DFT results

crystal	symmetry	method	result	measured
Ag6(TeO6)(O2)	R-3	r2SCAN, harmonic	vibrational contribution to the entropy at 298 K using the r²SCAN functional 484 J/(mol K); max. phonon frequency at q = 0 (r2SCAN, without NAC) 978 cm⁻¹; largest imaginary phonon frequency (r2SCAN, given as negative, 0 if none) 0 cm⁻¹; minimum optical phonon frequency at q = 0 (r2SCAN, imaginary given as negative) 37 cm⁻¹; average phonon frequency ⟨ω⟩ calculated with r2SCAN 254 cm⁻¹; r2SCAN-calculated energy of zero-point motion 47.1 meV per atom	-
KPt4Ge2	P42/mnm	r2SCAN, harmonic	vibrational contribution to the entropy at 298 K using the r²SCAN functional 273.0 J/(mol K); max. phonon frequency at q = 0 (r2SCAN, without NAC) 239 cm⁻¹; largest imaginary phonon frequency (r2SCAN, given as negative, 0 if none) 0 cm⁻¹; minimum optical phonon frequency at q = 0 (r2SCAN, imaginary given as negative) 63 cm⁻¹; average phonon frequency ⟨ω⟩ calculated with r2SCAN 133 cm⁻¹; r2SCAN-calculated energy of zero-point motion 24.8 meV per atom	-
Co3NiSi8	Pm-3m	r2SCAN, harmonic	vibrational contribution to the entropy at 298 K using the r²SCAN functional 235 J/(mol K); max. phonon frequency at q = 0 (r2SCAN, without NAC) 412 cm⁻¹; largest imaginary phonon frequency (r2SCAN, given as negative, 0 if none) 0 cm⁻¹; minimum optical phonon frequency at q = 0 (r2SCAN, imaginary given as negative) 197 cm⁻¹; average phonon frequency ⟨ω⟩ calculated with r2SCAN 298 cm⁻¹; r2SCAN-calculated energy of zero-point motion 55.4 meV per atom	-
Hf3AlN	Cmcm	r2SCAN, harmonic	vibrational contribution to the entropy at 298 K using the r²SCAN functional 142.5 J/(mol K); max. phonon frequency at q = 0 (r2SCAN, without NAC) 531 cm⁻¹; largest imaginary phonon frequency (r2SCAN, given as negative, 0 if none) 0 cm⁻¹; minimum optical phonon frequency at q = 0 (r2SCAN, imaginary given as negative) 93 cm⁻¹; average phonon frequency ⟨ω⟩ calculated with r2SCAN 235 cm⁻¹; r2SCAN-calculated energy of zero-point motion 43.7 meV per atom	-
YNi5Zn7	Imm2	r2SCAN, harmonic	vibrational contribution to the entropy at 298 K using the r²SCAN functional 436 J/(mol K); max. phonon frequency at q = 0 (r2SCAN, without NAC) 303 cm⁻¹; largest imaginary phonon frequency (r2SCAN, given as negative, 0 if none) 0 cm⁻¹; minimum optical phonon frequency at q = 0 (r2SCAN, imaginary given as negative) 79 cm⁻¹; average phonon frequency ⟨ω⟩ calculated with r2SCAN 163 cm⁻¹; r2SCAN-calculated energy of zero-point motion 30.4 meV per atom	-
Ti3NbC	C2/m	r2SCAN, harmonic	vibrational contribution to the entropy at 298 K using the r²SCAN functional 123.0 J/(mol K); max. phonon frequency at q = 0 (r2SCAN, without NAC) 641 cm⁻¹; largest imaginary phonon frequency (r2SCAN, given as negative, 0 if none) 0 cm⁻¹; minimum optical phonon frequency at q = 0 (r2SCAN, imaginary given as negative) 105 cm⁻¹; average phonon frequency ⟨ω⟩ calculated with r2SCAN 272 cm⁻¹; r2SCAN-calculated energy of zero-point motion 50.5 meV per atom	-
Hf3ZnO	Cmcm	r2SCAN, harmonic	vibrational contribution to the entropy at 298 K using the r²SCAN functional 164.5 J/(mol K); max. phonon frequency at q = 0 (r2SCAN, without NAC) 433 cm⁻¹; largest imaginary phonon frequency (r2SCAN, given as negative, 0 if none) 0 cm⁻¹; minimum optical phonon frequency at q = 0 (r2SCAN, imaginary given as negative) 80 cm⁻¹; average phonon frequency ⟨ω⟩ calculated with r2SCAN 186 cm⁻¹; r2SCAN-calculated energy of zero-point motion 34.6 meV per atom	-
Na5Zr2F13	C2/m	r2SCAN, harmonic	vibrational contribution to the entropy at 298 K using the r²SCAN functional 510 J/(mol K); max. phonon frequency at q = 0 (r2SCAN, without NAC) 575 cm⁻¹; largest imaginary phonon frequency (r2SCAN, given as negative, 0 if none) 0 cm⁻¹; minimum optical phonon frequency at q = 0 (r2SCAN, imaginary given as negative) 49 cm⁻¹; average phonon frequency ⟨ω⟩ calculated with r2SCAN 258 cm⁻¹; r2SCAN-calculated energy of zero-point motion 48.0 meV per atom	-
CuSn2As3	Cc	r2SCAN, harmonic	vibrational contribution to the entropy at 298 K using the r²SCAN functional 223.2 J/(mol K); max. phonon frequency at q = 0 (r2SCAN, without NAC) 234 cm⁻¹; largest imaginary phonon frequency (r2SCAN, given as negative, 0 if none) 0 cm⁻¹; minimum optical phonon frequency at q = 0 (r2SCAN, imaginary given as negative) 47 cm⁻¹; average phonon frequency ⟨ω⟩ calculated with r2SCAN 150 cm⁻¹; r2SCAN-calculated energy of zero-point motion 27.8 meV per atom	-
orthorhombic NiGe	Pnma	r2SCAN, harmonic	vibrational contribution to the entropy at 298 K using the r²SCAN functional 60.6 J/(mol K); max. phonon frequency at q = 0 (r2SCAN, without NAC) 278 cm⁻¹; largest imaginary phonon frequency (r2SCAN, given as negative, 0 if none) 0 cm⁻¹; minimum optical phonon frequency at q = 0 (r2SCAN, imaginary given as negative) 107 cm⁻¹; average phonon frequency ⟨ω⟩ calculated with r2SCAN 185 cm⁻¹; r2SCAN-calculated energy of zero-point motion 34.3 meV per atom	-
Mn3Co4Si	I4/mmm	r2SCAN, harmonic	vibrational contribution to the entropy at 298 K using the r²SCAN functional 184.0 J/(mol K); max. phonon frequency at q = 0 (r2SCAN, without NAC) 353 cm⁻¹; largest imaginary phonon frequency (r2SCAN, given as negative, 0 if none) 0 cm⁻¹; minimum optical phonon frequency at q = 0 (r2SCAN, imaginary given as negative) 208 cm⁻¹; average phonon frequency ⟨ω⟩ calculated with r2SCAN 248 cm⁻¹; r2SCAN-calculated energy of zero-point motion 46.0 meV per atom	-
NiCu3	Pm-3m	r2SCAN, harmonic	vibrational contribution to the entropy at 298 K using the r²SCAN functional 120.0 J/(mol K); max. phonon frequency at q = 0 (r2SCAN, without NAC) 270 cm⁻¹; largest imaginary phonon frequency (r2SCAN, given as negative, 0 if none) 0 cm⁻¹; minimum optical phonon frequency at q = 0 (r2SCAN, imaginary given as negative) 184 cm⁻¹; average phonon frequency ⟨ω⟩ calculated with r2SCAN 185 cm⁻¹; r2SCAN-calculated energy of zero-point motion 34.3 meV per atom	-
TaW2B	I4_1/amd	r2SCAN, harmonic	vibrational contribution to the entropy at 298 K using the r²SCAN functional 100.8 J/(mol K); max. phonon frequency at q = 0 (r2SCAN, without NAC) 619 cm⁻¹; largest imaginary phonon frequency (r2SCAN, given as negative, 0 if none) 0 cm⁻¹; minimum optical phonon frequency at q = 0 (r2SCAN, imaginary given as negative) 50 cm⁻¹; average phonon frequency ⟨ω⟩ calculated with r2SCAN 272 cm⁻¹; r2SCAN-calculated energy of zero-point motion 50.6 meV per atom	-
C54 TiSi2	Fddd	r2SCAN, harmonic	vibrational contribution to the entropy at 298 K using the r²SCAN functional 61.2 J/(mol K); max. phonon frequency at q = 0 (r2SCAN, without NAC) 442 cm⁻¹; largest imaginary phonon frequency (r2SCAN, given as negative, 0 if none) 0 cm⁻¹; minimum optical phonon frequency at q = 0 (r2SCAN, imaginary given as negative) 197 cm⁻¹; average phonon frequency ⟨ω⟩ calculated with r2SCAN 281 cm⁻¹; r2SCAN-calculated energy of zero-point motion 52.2 meV per atom	standard entropy 61.1 J/(mol K) (298.15 K)
Sc3GeS2	Immm	r2SCAN, harmonic	vibrational contribution to the entropy at 298 K using the r²SCAN functional 159.6 J/(mol K); max. phonon frequency at q = 0 (r2SCAN, without NAC) 293 cm⁻¹; largest imaginary phonon frequency (r2SCAN, given as negative, 0 if none) 0 cm⁻¹; minimum optical phonon frequency at q = 0 (r2SCAN, imaginary given as negative) 136 cm⁻¹; average phonon frequency ⟨ω⟩ calculated with r2SCAN 214 cm⁻¹; r2SCAN-calculated energy of zero-point motion 39.8 meV per atom	-
AuIn2	Fm-3m	r2SCAN, harmonic	vibrational contribution to the entropy at 298 K using the r²SCAN functional 141.3 J/(mol K); max. phonon frequency at q = 0 (r2SCAN, without NAC) 119 cm⁻¹; largest imaginary phonon frequency (r2SCAN, given as negative, 0 if none) 0 cm⁻¹; minimum optical phonon frequency at q = 0 (r2SCAN, imaginary given as negative) 115 cm⁻¹; average phonon frequency ⟨ω⟩ calculated with r2SCAN 95 cm⁻¹; r2SCAN-calculated energy of zero-point motion 17.6 meV per atom	-
Li2EuHfF8	I-4	harmonic phonons (r2SCAN, with PBEsol+U's Born charges)	vibrational contribution to the entropy at 298 K using the r²SCAN functional 278 J/(mol K); harmonic heat capacity at 298 K by r2SCAN 251 J/(mol K); max. phonon frequency at q = 0 (r2SCAN, without NAC) 513 cm⁻¹; largest imaginary phonon frequency (r2SCAN, given as negative, 0 if none) 0 cm⁻¹; minimum optical phonon frequency at q = 0 (r2SCAN, imaginary given as negative) 73 cm⁻¹; average phonon frequency ⟨ω⟩ calculated with r2SCAN 286 cm⁻¹	-
Sr3(BO3)2	R-3c	r2SCAN, harmonic	vibrational contribution to the entropy at 298 K using the r²SCAN functional 222 J/(mol K); max. phonon frequency at q = 0 (r2SCAN, without NAC) 1238 cm⁻¹; largest imaginary phonon frequency (r2SCAN, given as negative, 0 if none) 0 cm⁻¹; minimum optical phonon frequency at q = 0 (r2SCAN, imaginary given as negative) 48 cm⁻¹; average phonon frequency ⟨ω⟩ calculated with r2SCAN 447 cm⁻¹; r2SCAN-calculated energy of zero-point motion 83.2 meV per atom	-
Fe3NiAs4	Pm	r2SCAN, harmonic	vibrational contribution to the entropy at 298 K using the r²SCAN functional 236.0 J/(mol K); max. phonon frequency at q = 0 (r2SCAN, without NAC) 303 cm⁻¹; largest imaginary phonon frequency (r2SCAN, given as negative, 0 if none) 0 cm⁻¹; minimum optical phonon frequency at q = 0 (r2SCAN, imaginary given as negative) 118 cm⁻¹; average phonon frequency ⟨ω⟩ calculated with r2SCAN 189 cm⁻¹; r2SCAN-calculated energy of zero-point motion 35.2 meV per atom	-
Ti4GaC3	P63/mmc	r2SCAN, harmonic	vibrational contribution to the entropy at 298 K using the r²SCAN functional 133.6 J/(mol K); max. phonon frequency at q = 0 (r2SCAN, without NAC) 700 cm⁻¹; largest imaginary phonon frequency (r2SCAN, given as negative, 0 if none) 0 cm⁻¹; minimum optical phonon frequency at q = 0 (r2SCAN, imaginary given as negative) 65 cm⁻¹; average phonon frequency ⟨ω⟩ calculated with r2SCAN 391 cm⁻¹; r2SCAN-calculated energy of zero-point motion 72.7 meV per atom	-
BiCu3O6	Cmmm	r2SCAN, harmonic	vibrational contribution to the entropy at 298 K using the r²SCAN functional 214 J/(mol K); max. phonon frequency at q = 0 (r2SCAN, without NAC) 628 cm⁻¹; largest imaginary phonon frequency (r2SCAN, given as negative, 0 if none) 0 cm⁻¹; minimum optical phonon frequency at q = 0 (r2SCAN, imaginary given as negative) 85 cm⁻¹; average phonon frequency ⟨ω⟩ calculated with r2SCAN 320 cm⁻¹; r2SCAN-calculated energy of zero-point motion 59.5 meV per atom	-
Zr3FeN	Cmcm	r2SCAN, harmonic	vibrational contribution to the entropy at 298 K using the r²SCAN functional 137.5 J/(mol K); max. phonon frequency at q = 0 (r2SCAN, without NAC) 494 cm⁻¹; largest imaginary phonon frequency (r2SCAN, given as negative, 0 if none) 0 cm⁻¹; minimum optical phonon frequency at q = 0 (r2SCAN, imaginary given as negative) 114 cm⁻¹; average phonon frequency ⟨ω⟩ calculated with r2SCAN 225 cm⁻¹; r2SCAN-calculated energy of zero-point motion 41.9 meV per atom	-
Li5Zn2Ni3In5O15	Cm	harmonic phonons (r2SCAN, with PBEsol+U's Born charges)	vibrational contribution to the entropy at 298 K using the r²SCAN functional 615 J/(mol K); harmonic heat capacity at 298 K by r2SCAN 606 J/(mol K); max. phonon frequency at q = 0 (r2SCAN, without NAC) 629 cm⁻¹; largest imaginary phonon frequency (r2SCAN, given as negative, 0 if none) 0 cm⁻¹; minimum optical phonon frequency at q = 0 (r2SCAN, imaginary given as negative) 55 cm⁻¹; average phonon frequency ⟨ω⟩ calculated with r2SCAN 316 cm⁻¹	-
Sc4O5	I4/m	r2SCAN, harmonic	vibrational contribution to the entropy at 298 K using the r²SCAN functional 151.2 J/(mol K); max. phonon frequency at q = 0 (r2SCAN, without NAC) 476 cm⁻¹; largest imaginary phonon frequency (r2SCAN, given as negative, 0 if none) 0 cm⁻¹; minimum optical phonon frequency at q = 0 (r2SCAN, imaginary given as negative) 188 cm⁻¹; average phonon frequency ⟨ω⟩ calculated with r2SCAN 344 cm⁻¹; r2SCAN-calculated energy of zero-point motion 63.9 meV per atom	-
V3B2	P4/mbm	r2SCAN, harmonic	vibrational contribution to the entropy at 298 K using the r²SCAN functional 67.5 J/(mol K); max. phonon frequency at q = 0 (r2SCAN, without NAC) 772 cm⁻¹; largest imaginary phonon frequency (r2SCAN, given as negative, 0 if none) 0 cm⁻¹; minimum optical phonon frequency at q = 0 (r2SCAN, imaginary given as negative) 239 cm⁻¹; average phonon frequency ⟨ω⟩ calculated with r2SCAN 421 cm⁻¹; r2SCAN-calculated energy of zero-point motion 78.3 meV per atom	-
CoCu3Al4	P4/mmm	r2SCAN, harmonic	vibrational contribution to the entropy at 298 K using the r²SCAN functional 217.6 J/(mol K); max. phonon frequency at q = 0 (r2SCAN, without NAC) 393 cm⁻¹; largest imaginary phonon frequency (r2SCAN, given as negative, 0 if none) 0 cm⁻¹; minimum optical phonon frequency at q = 0 (r2SCAN, imaginary given as negative) 105 cm⁻¹; average phonon frequency ⟨ω⟩ calculated with r2SCAN 223 cm⁻¹; r2SCAN-calculated energy of zero-point motion 41.5 meV per atom	-
hexagonal WC	P-6m2	r2SCAN, harmonic	vibrational contribution to the entropy at 298 K using the r²SCAN functional 31.8 J/(mol K); max. phonon frequency at q = 0 (r2SCAN, without NAC) 620 cm⁻¹; largest imaginary phonon frequency (r2SCAN, given as negative, 0 if none) 0 cm⁻¹; minimum optical phonon frequency at q = 0 (r2SCAN, imaginary given as negative) 569 cm⁻¹; average phonon frequency ⟨ω⟩ calculated with r2SCAN 425 cm⁻¹; r2SCAN-calculated energy of zero-point motion 79.0 meV per atom	standard entropy 7.74 cal/(mol K) (298 K)
β-Ga2O3	-	r2SCAN, harmonic	vibrational contribution to the entropy at 298 K using the r²SCAN functional 85.0 J/(mol K); max. phonon frequency at q = 0 (r2SCAN, without NAC) 761 cm⁻¹; largest imaginary phonon frequency (r2SCAN, given as negative, 0 if none) 0 cm⁻¹; minimum optical phonon frequency at q = 0 (r2SCAN, imaginary given as negative) 111 cm⁻¹; average phonon frequency ⟨ω⟩ calculated with r2SCAN 393 cm⁻¹; r2SCAN-calculated energy of zero-point motion 73.2 meV per atom	standard entropy 85 J/(mol K) (298.15 K, evaluated compilation), highest zone-centre phonon 766.7 cm⁻¹ (monoclinic beta, single crystal, 300 K, Raman scattering)
PtGaO4	I4_1md	r2SCAN, harmonic	vibrational contribution to the entropy at 298 K using the r²SCAN functional 99.6 J/(mol K); max. phonon frequency at q = 0 (r2SCAN, without NAC) 752 cm⁻¹; largest imaginary phonon frequency (r2SCAN, given as negative, 0 if none) 0 cm⁻¹; minimum optical phonon frequency at q = 0 (r2SCAN, imaginary given as negative) 118 cm⁻¹; average phonon frequency ⟨ω⟩ calculated with r2SCAN 405 cm⁻¹; r2SCAN-calculated energy of zero-point motion 75.4 meV per atom	-
Zn2InGaO5	P6_3/mmc	r2SCAN, harmonic	vibrational contribution to the entropy at 298 K using the r²SCAN functional 180.0 J/(mol K); max. phonon frequency at q = 0 (r2SCAN, without NAC) 636 cm⁻¹; largest imaginary phonon frequency (r2SCAN, given as negative, 0 if none) 0 cm⁻¹; minimum optical phonon frequency at q = 0 (r2SCAN, imaginary given as negative) 38 cm⁻¹; average phonon frequency ⟨ω⟩ calculated with r2SCAN 339 cm⁻¹; r2SCAN-calculated energy of zero-point motion 63.1 meV per atom	-
CaZn2F6	P-31m	r2SCAN, harmonic	vibrational contribution to the entropy at 298 K using the r²SCAN functional 226.8 J/(mol K); max. phonon frequency at q = 0 (r2SCAN, without NAC) 458 cm⁻¹; largest imaginary phonon frequency (r2SCAN, given as negative, 0 if none) 0 cm⁻¹; minimum optical phonon frequency at q = 0 (r2SCAN, imaginary given as negative) 104 cm⁻¹; average phonon frequency ⟨ω⟩ calculated with r2SCAN 252 cm⁻¹; r2SCAN-calculated energy of zero-point motion 46.9 meV per atom	-
Ca6TiO8	Fm-3m	r2SCAN, harmonic	vibrational contribution to the entropy at 298 K using the r²SCAN functional 280 J/(mol K); max. phonon frequency at q = 0 (r2SCAN, without NAC) 587 cm⁻¹; largest imaginary phonon frequency (r2SCAN, given as negative, 0 if none) 0 cm⁻¹; minimum optical phonon frequency at q = 0 (r2SCAN, imaginary given as negative) 131 cm⁻¹; average phonon frequency ⟨ω⟩ calculated with r2SCAN 321 cm⁻¹; r2SCAN-calculated energy of zero-point motion 59.7 meV per atom	-